1. rhombohedral TlTbTe₂ (R3̄m): r²SCAN+rVV10 (remark: without LO-TO splitting) highest Γ-point phonon frequency 143 cm⁻¹
2. M'-lutetium tantalate, ε_biax = +1.2% in the (100) plane: PBEsol (remark: without LO-TO splitting) highest Γ-point phonon frequency 804 cm⁻¹
3. KSbF6 (R-3): HSE06 (remark: without LO-TO splitting) highest Γ-point phonon frequency 646 cm⁻¹
4. rhombohedral Lu₂OSeF₂ (R3̄m), ε_biax = -1% in the (112̄0) plane: r2SCAN (remark: without LO-TO splitting) highest Γ-point phonon frequency 554 cm⁻¹
5. rhombohedral Ac₂SH₄ (R3̄m): PBEsol (remark: without LO-TO splitting) highest Γ-point phonon frequency 1115 cm⁻¹
6. ZrO2 (P42/nmc): r2SCAN (remark: without LO-TO splitting) highest Γ-point phonon frequency 647 cm⁻¹; vs expt.: highest zone-centre phonon 648 cm⁻¹ (tetragonal, powder, Raman spectroscopy)
7. cubic Pb₂SmAl₃O₈ (Pn3̄m): r2SCAN (remark: has imaginary modes; without LO-TO splitting) highest Γ-point phonon frequency 986 cm⁻¹
8. CoF2 (Pa-3): r²SCAN+U (remark: without LO-TO splitting) highest Γ-point phonon frequency 450 cm⁻¹